Compound & Symmetry & experimental value & Method & Result \\
\hline
Fe$_2$Ba$_2$O$_5$ & No. 15 & - & r2SCAN+U & EFG V$_{zz}$ (Ba) 11.8 ×10²¹ V/m²; asymmetry parameter η of the Ba EFG tensor 0.87; magnitude of e²qQ/h at the Ba site 67.1 MHz; highest ν$_{NQR}$(Ba) 37.6 MHz; EFG V$_{zz}$ (Fe) -8.53 ×10²¹ V/m²; asymmetry parameter η of the Fe EFG tensor 0.17 \\
Al$_2$Pt$_2$Ba & No. 139 & - & r2SCAN & bulk modulus B$_0$ 55 GPa \\
RuInCa$_2$O$_6$ & No. 12 & - & HSE06 & high-frequency dielectric constant 5.06; refractive index n 2.25; linear birefringence 0.044; electronic zero-frequency reflectivity R(0) 0.148; electronic polarizability 16.9 Å³ per formula unit \\
PbCdSn2Sb4 & I-4 & - & r2SCAN & calculated density 5.704 g/cm^3; average nearest-neighbor distance 2.879 Å; cell parameter a 6.817 Å; lattice parameter c 13.08 Å; average nearest-neighbor distance at the 4-coordinate Pb site 3.076 Å \\
LaCuSi & P63/mmc & volume 21.41 Å³/atom (diffraction) & r2SCAN & volume 21.5 Å³/atom \\
Y2Au6Zn & P-3m1 & - & r2SCAN & 400–700 nm absorption cross section per volume of a sphere in water in the small-particle limit 31 μm²/μm³; 700–1350 nm absorption cross section per volume of a sphere in water in the small-particle limit 3.7 μm²/μm³ \\
NiPdSi$_2$ & No. 31 & - & r2SCAN & calculated density 6.849 g/cm^3; average nearest-neighbor distance 2.337 Å; cell parameter a 3.395 Å; unit cell dimension b 5.380 Å; lattice parameter c 5.874 Å; average nearest-neighbor distance at the 10-coordinate Pd site 2.586 Å \\
4H hexagonal Ag & - & Ag (Fm-3m): plasma energy 8.88 eV (Drude fit to reflectance) & r2SCAN & bare conduction-electron plasma energy E$_p$ 9.18 eV; first (lowest) plasmon energy 3.32 eV; onset of interband transitions 0.61 eV; transparency window width above the plasmon energy 0.00 eV; plasmonic quality factor −ε$_1$/ε$_2$ at 633 nm 7.9; fraction of incident sunlight absorbed by an opaque specimen 8 % \\